First-principles data

At the DFT-r2SCAN level, CdLaCsTe₃ (Cmcm) shows an atomic volume of 41 Å³/atom. Measurements on it find a volume of 39.28 Å³/atom (293 K, diffraction).
At the DFT-r2SCAN level, Sc₂O₂Se (P6₃/mmc) shows an atomic volume of 14 Å³/atom.
At the r²SCANh level, GaLa₃ (Pm3̄m) shows an atomic volume of 30 Å³/atom.
According to r²SCAN+U, CrHoTeO₆ (P3̄1c) has an atomic volume of 12 Å³/atom.
According to DFT-r2SCAN, Al₃BN₂P₂ (P4̄m2) (+0.8% uniaxial strain parallel to [001]) has an atomic volume of 13 Å³/atom.
According to DFT-r2SCAN, Mo₄SrNa₃O₁₂ (Im3̄m) has an atomic volume of 12 Å³/atom.
At the PET-OMAD-S (machine-learned potential) level, A15 Nb3Si (Pm-3n) shows an atomic volume of 16 Å³/atom. When Nb3Si (Pm-3m) is measured, the volume is 18.79 Å³/atom (diffraction).
According to DFT-PBE, breithauptite (NiSb) has an atomic volume of 18 Å³/atom. Measurements on NiSb (P63/mmc) find a volume of 17.28 Å³/atom (diffraction).